When Fe3Hf2Mn (space group #194) is calculated with r2SCAN, the maximum magnetic moment on an individual atom is 2.77 Bohr magnetons, the spontaneous magnetization is 0.95 T, the Fermi-level spin polarization magnitude is 30 % and the energy change from FM to the most stable non-FM ordering is 38 meV per magnetic atom. We ran r²SCAN+U on bismuth ferrite (space group #148) and found that its maximum magnetic moment on an individual atom is 4.01 Bohr magnetons, its spontaneous magnetization is 0.00 T and its energy change from FM to the most stable non-FM ordering is -9 meV per magnetic atom. As measured, BiFeO3 (R3c) has an ordered moment of 3.8 μB (for Fe, approximate). As measured, BiFeO3 (rhombohedral R3c) has a saturation magnetisation of 0.0149 T (film, 298 K, weak ferromagnetism, maximum field 30 kOe, substrate contribution subtracted, magnetic hysteresis loop). We ran r²SCAN+U on F4KNi (space group #63) and found that its maximum magnetic moment on an individual atom is 0.88 Bohr magnetons, its spontaneous magnetization is 0.00 T and its energy change from FM to the most stable non-FM ordering is -14.1 meV per magnetic atom. When CaCl6EuSn (space group #156) is calculated with r²SCAN+rVV10 (remark: the magnetic order is undecided), the maximum magnetic moment on an individual atom is 6.89 Bohr magnetons, the spontaneous magnetization is 0.34 T and the energy change from FM to the most stable non-FM ordering is 0.0 meV per magnetic atom. We ran r2SCAN on La2NiMnO6 (space group P21/c) and found that its maximum magnetic moment on an individual atom is 2.63 Bohr magnetons, its spontaneous magnetization is 0.50 T and its energy change from FM to the most stable non-FM ordering is 28 meV per magnetic atom. As measured, La2NiMnO6 (P21/c) has a saturation moment per atom of 0.425 μB (B-site ordered monoclinic double perovskite, ceramic, 10 K, SQUID-VSM magnetometry). As measured, La2NiMnO6 (double perovskite) has an ordered moment of 3 μB (ceramic, for Mn, neutron diffraction). When Co2Cs2O5 (space group #12) is calculated with r²SCAN+U, the maximum magnetic moment on an individual atom is 2.77 Bohr magnetons, the spontaneous magnetization is 0.00 T and the energy change from FM to the most stable non-FM ordering is -466.3 meV per magnetic atom. When AgF7KTi (space group #4) is calculated with r²SCAN+U, the maximum magnetic moment on an individual atom is 0.44 Bohr magnetons, the spontaneous magnetization is 0.00 T and the energy change from FM to the most stable non-FM ordering is -67 meV per magnetic atom. We ran r²SCAN+rVV10 on KNi3S2Tl (space group #166) and found that its maximum magnetic moment on an individual atom is 0.39 Bohr magnetons, its spontaneous magnetization is 0.00 T, its Fermi-level spin polarization magnitude is 39 % and its energy change from FM to the most stable non-FM ordering is -14.4 meV per magnetic atom.